First-principles data

2H-copper indium oxide (P63/mmc)
functional: PET-OMAD-S (machine-learned potential)
average volume per atom: 13.7 Å^3/atom
expt.: CuInO2 (R-3m): volume 13.60 Å³/atom (diffraction)

sphalerite-type cadmium telluride, +1.5% biaxial strain in the (001) plane
functional: SCAN
reciprocal of the direction-averaged inverse hole effective mass: 0.177 m₀
strain energy: 2.147 meV/atom
mean biaxial stress (tension positive): 0.569 GPa
expt.: unstrained CdTe (zincblende, F-43m): hole mass 0.66 m_e